Mg1 O4 V2 (space group I41/amd, no. 141) / HSE06 / density of states within about 0.4 eV of the Fermi level: 0.000 states/eV per atom / largest spin moment on one atom: 1.636 μB; vs experiment: ordered moment = 0.7 μB (for V, neutron diffraction)
Pt2 Se7 Te1 Zr2 (space group P3m1, no. 156), +1.5% uniaxial strain along [1-100] / r2SCAN+rVV10 / density of states within about 0.4 eV of the Fermi level: 0.215 states/eV per atom